* VNi3Pt3 (P63/m, no. 176): r2SCAN magnetic moment at the V site -0.52 μ_B, magnetic moment at the Ni site 0.77 μ_B, magnetic moment at the Pt site 0.16 μ_B
* RbLaNb6Cl18 (R3, no. 146): r2SCAN+rVV10 mean energy of the filled niobium 4d states measured from the valence band edge -3.21 eV, Cl 3p PDOS per atom integrated over occupied states 5.3, mean energy of the filled chlorine 3p states measured from the valence band edge -4.36 eV
* TaCuSi2 (P4/nmm, no. 129): r2SCAN atomic volume 13.9 Å³/atom
* SrTiO3 (P4mm, no. 99), vacancy on the titanium sublattice, at the allowed chemical potentials that minimize its formation energy: r2SCAN with HSE06 band edges (remark: further charges may be stable; By its imaginary polar vibration the perfect crystal would distort at 0 K, and these numbers are for the undistorted form) formation energy (charge +2, Fermi level at VBM) 3.46 eV, formation energy (charge +1, Fermi level at VBM) 4.30 eV, formation energy (charge 0, Fermi level at VBM) 5.32 eV, formation energy (charge -1, Fermi level at VBM) 6.60 eV, formation energy (charge -2, Fermi level at VBM) 8.18 eV, formation energy (charge -4, Fermi level at VBM) 9.33 eV
* Ta3B4 (Immm, no. 71): r2SCAN atomic volume 10.3 Å³/atom; vs experiment: volume 10.30 Å³/atom (diffraction)
* Mg4Au5Ge (P4/mmm, no. 123): r2SCAN Au 5d PDOS per atom integrated over occupied states 9.8, barycentre of the filled part of the Au 5d band referenced to the Fermi energy -5.07 eV, Ge 4s PDOS per atom integrated over occupied states 1.8, barycentre of the filled part of the Ge 4s band referenced to the Fermi energy -7.94 eV, Ge 4p PDOS per atom integrated over occupied states 2.9, barycentre of the filled part of the Ge 4p band referenced to the Fermi energy -3.99 eV
* TiSnO4 (I41md), Nb on Ti's site: r2SCAN with HSE06 band edges (remark: further charges may be stable) Franck–Condon shift for hole capture at charge 0 0.73 eV, avg. phonon energy (h⁺ capture at q = 0) 81 meV, lower limit on the Huang–Rhys factor for hole capture by a center of charge 0 9.0, emission maximum assuming radiative hole capture by a center of charge 0 2.36 eV, spectral width of the emission at T = 300 K (h⁺ capture, initial q = 0) 0.60 eV
* Bi2MgF12 (P-1, no. 2): r2SCAN+rVV10 size of the Mg NMR quadrupolar coupling CQ 1.64 MHz, highest nuclear quadrupole resonance frequency of magnesium 0.468 MHz
* amorphous Ge16In12Te72: r2SCAN with HSE06's shift (remark: a learned potential made the glass) n(1550 nm) 4.308
* TaIrSi (Pnma), Nb substituting for Ta, 1 in 8: PET-MAD-S 1.6 (machine-learned potential) substitution energy E_sub -0.19 eV
* TlCrAsO6 (C2, no. 5): r2SCAN shifted to the HSE06 gap long-wavelength refractive index 2.39, ε_inf 5.73, refractive index n (λ = 589 nm) 2.76, zero-frequency electronic birefringence Δn(0) 0.244, birefringence at a wavelength of 589 nm 0.640, E_onset (direct absorption, α = 1/μm) 1.95 eV
* Rh2O3 (Ia-3, no. 206): a fit to the RPA's screening (on r2SCAN's bands) screening wave vector 1.45 Å⁻¹